formula  symmetry  expt.  method  formation enthalpy [eV/atom]
CuAu2 intermetallic  #139  -  r2SCAN meta-GGA  0.0
Li2PdI6  P-31m  -  r²SCAN+rVV10  -0.7
La4RhAu intermetallic  #124  -  r2SCAN meta-GGA  -0.5
ZrCoZn2 intermetallic  #59  -  r2SCAN meta-GGA  -0.2
strontium cobalt gallium nitride SrCo2GaN  #63  -  r2SCAN meta-GGA  -0.3
CdTe  Pnnm  CdTe (F-43m): formation enthalpy = -0.479 eV/atom (single crystal, 298 K)  r²SCAN+rVV10  -0.5
cesium silver plutonium iodide Cs2AgPuI6  #12  -  r²SCAN+rVV10  -1.4
CrCo2 intermetallic  #63  -  r2SCAN meta-GGA  0.2
protactinium lead carbide Pa2PbC  #129  -  r2SCAN meta-GGA  -0.2
CaPdBi intermetallic  #216  -  PET-OMAD-S (machine-learned potential)  -0.7
RuGa2 intermetallic  #70  formation enthalpy = -123 kJ/mol (by direct synthesis calorimetry)  PET-MAD (a learned potential that was trained on r²SCAN), at its own relaxed structure and not DFT's  -0.4
MnNb3Te6  P6322  -  r²SCAN+rVV10  -0.6
ι-Ce7O12  -  -  r²SCAN+U  -3.8
ZnGa  C2/m  -  r2SCAN meta-GGA  0.1
Co3O4(OH)2  #62  -  r²SCAN+U  -1.1
BiSiF7  #4  -  r2SCAN meta-GGA  -3.0
tungsten cobalt carbide W3Co2C  #213  -  r2SCAN meta-GGA  0.1
Ca2CoTe4O10Cl2  #2  -  r²SCAN+U  -1.8
Rb2As2P  #69  -  r²SCAN+rVV10  -0.5
Ta2WTi intermetallic  #225  -  r2SCAN meta-GGA  0.0
zirconium palladium silicide ZrPd3Si3  #63  -  r2SCAN meta-GGA  -0.7
Ba2Sr3Ca2 intermetallic  #12  -  r2SCAN meta-GGA  0.0
gallium bismuth telluride Ga2BiTe  #164  -  r²SCAN+rVV10  -0.1
potassium thallium beryllium fluoride KTlBeF6  #11  -  r2SCAN meta-GGA  -2.8